r2SCAN+U predicts that SrNiSi2O6 (I4/m) has a formation energy of -2.76 eV per atom.
the learned potential PET-MAD, at its own relaxed structure and not DFT's gives LiAlF₄ (No. 143) a V0 (MLIP-relaxed structure) of 9.62 A^3/atom, a MLFF-predicted E_form after MLFF relaxation of -3.589 eV per atom and a ML-potential decomposition energy (negative if stable, all structures relaxed with the same potential) of 70 meV atom⁻¹.
r2SCAN+rVV10 predicts that cotunnite-type BaH₂ has a formation energy of -0.66 eV per atom. Experimentally, it has a formation enthalpy of -190.1 kJ/mol (298.15 K, direct hydrogenation calorimetry of Ba).
r2SCAN meta-GGA gives K₂Cr₃As₃ (No. 6) a formation energy of -0.44 eV per atom.
r2SCAN meta-GGA predicts that CsZn₄P₃ (No. 123) has a magnetization M of 0.00 μ_B/atom.
G0W0@r2SCAN gives BaBe₃O₄H (No. 31) a minimum direct band gap Eg (G0W0 on r2SCAN) of 7.08 eV and a minimum direct gap minus fundamental gap from G0W0 on top of r2SCAN of 0.13 eV.
DFT (PBEsol) gives C15 HfZn₂ (-0.8% isotropic strain within the (001) plane) an ab-plane electron-phonon resistivity at room temperature of 72.13 μΩ cm, a c-axis ρe-ph at room temperature of 63.81 μΩ cm, an electron-phonon coupling constant λ of 0.751 and a 300 K electron mean free path of 1.872 nm.
r2SCAN meta-GGA gives Ba₅Rh₅Ga (No. 38) a largest atomic magnetic moment of 0.28 μ_B, a saturation magnetic polarisation Js of 0.03 T, a magnitude of the spin polarization at the Fermi level of 17 % and an energy change from FM to the most stable non-FM ordering of 1 meV per magnetic atom.
r2SCAN meta-GGA predicts that TiWP₂ (No. 44) has an integrated solar absorptance A_sol of an optically flat surface of 49 %, a −Re(ε)/Im(ε) at a wavelength of 633 nm of 0.00 and a reflectivity at 633 nm of 51 %.
PET-MAD-S 1.6 (machine-learned potential) predicts that LaAuGe (No. 186) (+1.5% isotropic strain within the (0001) plane) (remark: doubtful) has a strain energy per atom of 4.924 meV atom⁻¹ and a mean in-plane stress (negative in compression) of 2.126 GPa.
PBE+D3(BJ) predicts that Sc₂Sb₂Se₃Te₃ (No. 160) has a formation energy of -0.84 eV per atom.
r2SCAN meta-GGA predicts that Zr₆Rh₁₆Si₇ (No. 225) has a mass density of 9.26 g cm⁻³, an energy relative to competing phases of 11 meV atom⁻¹, a cohesive energy of 6.31 eV per atom and a N(EF) of 0.50 per eV per atom.
HSE (25% exact exchange in Si, 33% in Ge) defect energies with mass action gives Ge, doped with 10^20.29 cm⁻³ Ga, grown at 550 °C (remark: in holes, at the solubility limit) a log10 doping limit (cm⁻³) of 20.40.
r2SCAN, from the optical spectrum predicts that NiPS (No. 198) has a Drude plasma frequency of 2.83 eV.
r2SCAN+rVV10 predicts that CsMnIO₆ (No. 149) has a B0 of 63 GPa.
r2SCAN meta-GGA gives HeAl₂F₆ (No. 227) a magnetization M of 0.00 μ_B/atom.